Simulation summary

At the r²SCAN+D3(BJ)-ATM level, HfGe2 [Cmcm] shows a volume per atom of 17.6 Å³ per atom. When it is measured, the volume is 18.03 Å³/atom (diffraction).

At the r²SCAN+rVV10 level, As$_{2}$Te$_{3}$ (100) (C2/m) on top of NiSi$_{3}$P$_{4}$ (101) (I$\bar{4}$2m) shows an interfacial work of separation of 0.648 J m-2, a shortest nearest-neighbor distance across the interface of 2.25 Å and an interface dipole potential of -0.935 eV.

According to r²SCAN+U, CoP$_{4}$O$_{12}$ [#4] has a volume per atom of 14.3 Å³ per atom.

According to r²SCAN, Ti$_{5}$CoRh$_{4}$ [#123] has a site-resolved magnetic moment (Co) of 1.50 μ_B.